{"formula": "HoScB4", "sg": "P6/mmm", "xc": "r²SCAN", "remark": "4f moments left out", "net magnetic moment μ [μB/atom]": 0.00}
{"formula": "CsAg2F5", "sg": "P-1", "xc": "r²SCAN", "calculated E_g^dir [eV]": 0.48}
{"formula": "SrInC6Se2", "sg": "P3", "xc": "r²SCAN+rVV10", "net magnetic moment μ [μB/atom]": 0.00}
{"formula": "rhombohedral Sr2BiSbO6", "sg": "R-3", "xc": "r²SCAN", "hole effective mass in the heaviest direction [m₀]": 1.20, "energy separation between the highest and second-highest valence bands at the VBM k-point [eV]": 1.22, "minimum energy separation to the next conduction band for states near the CBM [eV]": 1.56, "smallest separation ΔE_min to the next band for near-edge hole states [eV]": 1.16}
{"formula": "hexagonal Hf4CoP", "sg": "P6222", "xc": "r²SCAN", "ρ [g/cc]": 12.51, "energy relative to competing phases [meV per atom]": 75, "cohesive energy E_c [eV atom⁻¹]": 6.23, "Fermi-level density of states [per eV per atom]": 0.85}
{"formula": "pyrite-type CdSe2", "sg": "Pa-3", "xc": "GGA-PBE", "V/N [A^3/atom]": 25.6}
{"formula": "rhombohedral Sb", "sg": "R-3m", "xc": "GGA-PBEsol", "second-order elastic constant C44 [GPa]": 41.66, "frequency of the highest optical mode at Γ in the computed cell [cm^-1]": 139.7, "ν (Hill average)": 0.230, "polycrystalline P-wave velocity [km/s]": 3.513, "S-wave velocity of the polycrystalline material [km/s]": 2.080, "elastic Debye temperature θ_D [K]": 221.0, "experimental value": "C44 = 39.5 GPa (single crystal, 298 K), Poisson's ratio = 0.33 (rhombohedral, polycrystal, derived from measured elastic moduli), longitudinal speed of sound = 3140 m/s (α-As type), transverse speed of sound = 1800 m/s, or 1.8 km/s (295 K), Debye temperature = 211 K (low-temperature value)"}
{"formula": "monoclinic TaO2F", "sg": "P21/c", "xc": "r²SCAN+rVV10", "ρ [g/cc]": 7.86, "energy relative to competing phases [meV per atom]": 37, "cohesive energy E_c [eV atom⁻¹]": 6.97}
{"formula": "orthorhombic Li2Cu3GaSi2", "sg": "Amm2", "xc": "r²SCAN", "calculated VBM–CBM gap [eV]": 0.00}
{"formula": "NaCl-type YAs", "xc": "PET-OMAD-S (machine-learned potential)", "compression modulus [GPa]": 85}
{"formula": "hexagonal LuMgPd", "sg": "P-62m", "xc": "r²SCAN", "ρ [g/cc]": 8.23, "energy relative to competing phases [meV per atom]": -12, "cohesive energy E_c [eV atom⁻¹]": 4.06, "Fermi-level density of states [per eV per atom]": 0.65}
{"formula": "triclinic Na2CaFe2O5", "sg": "P-1", "xc": "r²SCAN+U", "calculated E_g^dir [eV]": 2.19}
{"formula": "zincblende InP", "case": "P = 2 GPa", "xc": "r²SCAN", "calculated direct band gap [eV]": 1.176, "experimental value": "InP (F-43m) at ambient pressure: band gap = 1.35 eV (300 K)"}
{"formula": "YCuOSe", "sg": "R-3m", "xc": "LDA", "net magnetic moment μ [μB/atom]": 0.00}
{"formula": "Pt", "sg": "Fm-3m", "case": "at 6 GPa", "xc": "GGA-PBE", "V/N [A^3/atom]": 15.2, "experimental value": "Pt (Fm-3m) at ambient pressure: volume = 15.08 Å³/atom (diffraction)"}
{"formula": "LiZnN", "sg": "F-43m", "xc": "PET-OMAD-S (machine-learned potential)", "compression modulus [GPa]": 123}
{"formula": "cassiterite (SnO2)", "case": "-0.5% isotropic strain within the (001) plane", "xc": "rigid-ion Morse (force field)", "V/N [A^3/atom]": 11.9, "experimental value": "unstrained SnO2 (P42/mnm): volume = 11.91 Å³/atom (diffraction)"}
{"formula": "AgBa2O2Cl", "sg": "R-3m", "xc": "GGA-PBE", "heat of formation [eV atom⁻¹]": -2.07}
{"formula": "monoclinic ordered KBa0.5Sr0.5As", "sg": "P21/m", "xc": "r²SCAN+rVV10", "V/N [A^3/atom]": 34.8}
{"formula": "monoclinic Rb2FeO3", "sg": "C2/c", "case": "double counting: following, kelvin: 600", "xc": "PBEsol+DMFT at 600 K", "share of the density of states projected onto magnetic ions at the poorer gap edge in dynamical mean-field theory (0 if there is no gap or a wide band sets it) [%]": 38}
{"formula": "CdIn2Se4", "sg": "R-3m", "xc": "derived from a calculation of effective masses (r²SCAN on HSE06+D3's structure, without spin-orbit coupling)", "average intralayer effective mass of electrons at the r²SCAN level [m₀]": 0.11}
{"formula": "triclinic InPO4·H2O", "sg": "P-1", "xc": "GGA-PBE", "ρ [g/cc]": 3.89, "energy relative to competing phases [meV per atom]": 4, "cohesive energy E_c [eV atom⁻¹]": 4.56, "experimental value": "density = 4.088 g/cm³ (triclinic, calculated from X-ray cell)"}
{"formula": "orthorhombic PtInAl", "sg": "Cmce", "xc": "r²SCAN", "net magnetic moment μ [μB/atom]": 0.00}
{"formula": "MoReS4", "sg": "C2/m", "case": "sheet, 2 layers", "xc": "LDA", "cleaving energy [J/m2]": 0.39}
{"formula": "orthorhombic GeTe", "sg": "Pmn21", "case": "start: r²SCAN", "xc": "derived from G0W0@r²SCAN", "calculated absolute deviation of the G₀W₀ quasiparticle gap from 0.95 eV [eV]": 0.37}
{"formula": "lucabindiite (KAs4O6Cl)", "xc": "optB86b-vdW", "net magnetic moment μ [μB/atom]": 0.00}
{"formula": "cubic SrGa2O4", "sg": "Fd-3m", "xc": "a calculation of effective masses (r²SCAN on HSE06's structure, without spin-orbit coupling)", "⟨m_h*⟩ [m₀]": 3.80, "electron effective mass for density of states calculations [m₀]": 0.30, "smallest principal value of the conduction-band effective mass tensor [m₀]": 0.31, "maximum directional electron effective mass [m₀]": 0.31, "splitting between the lowest and next conduction bands at the conduction band minimum [eV]": 3.55, "valence-band DOS effective mass [m₀]": 10.57}
{"formula": "AlB2-type TiB2", "xc": "GGA-PBE", "remark": "doubtful", "free-carrier plasma energy averaged over all directions [eV]": 3.567, "intraband plasma frequency ω_p (E ∥ ab) [eV]": 3.664}
{"formula": "hexagonal Zr5Sb3P", "sg": "P63/mcm", "xc": "GGA-PBEsol", "net magnetic moment μ [μB/atom]": 0.00}
{"formula": "β-MoB2", "sg": "R-3m", "xc": "r²SCAN, from the optical spectrum", "Drude plasma frequency [eV]": 6.28}
{"formula": "In4Se3S", "sg": "Cm", "case": "sheet, 1 layer", "xc": "PBE+D3(BJ)", "cleaving energy [J/m2]": 0.30}
{"formula": "monoclinic In6Se3Te2S", "sg": "Cm", "case": "2D sheet, 2L", "xc": "PET-OMat-S (machine-learned potential)", "remark": "doubtful: it includes the strain energy of another functional's geometry", "cleaving energy [J/m2]": -0.05}